DFT results

At the r2SCAN+D4 level, AuXeF5 (Cm) shows a ρ_calc of 5.94 g cm⁻³ and an energy above the convex hull of competing phases of 15 meV per atom.

According to an independent-particle absorption spectrum (r2SCAN, shifted to HSE06's gap), BaSbO3Br (R-3) has an IPA optical dielectric constant of 3.18, an Abbe's number of 37.3, a polarization anisotropy of the absorption onset of 0.36 eV and a calculated offset of the absorption edge above Eg of 0.08 eV.

At the DFT-PBEsol level, ZnSrPF (P4/nmm) shows a cell volume per atom of 17.7 Å^3/atom. When it is measured, the volume is 18.31 Å³/atom (diffraction).

According to MACE-MPA-0 (machine-learned potential), substitutional iron on the chromium site (FeCr) in full-Heusler AlCo2Cr (1-in-8 replacement) has a substitution energy of -0.34 eV.